C13H10N4Se5 (space group C2) by DFT (LDA) => calculated smallest valence-to-conduction band gap at the same k-point 0.705 eV
GaAl2N3 (space group Imm2), -0.75% uniaxial strain along [001] by DFT-HSE06 => calculated smallest valence-to-conduction band gap at the same k-point 4.636 eV [measured: GaAl2N3 (alloy, P63mc): band gap 4.87 eV (film, optical transmittance and reflectance)]
Sn3HfS3Se5 (space group P3m1), +2% biaxial strain in the (0001) plane, other dimensions held by HLE17 => calculated smallest valence-to-conduction band gap at the same k-point 1.415 eV
C4Cl4S3 (space group P-1), at 1 GPa by B3PW91 => calculated smallest valence-to-conduction band gap at the same k-point 3.557 eV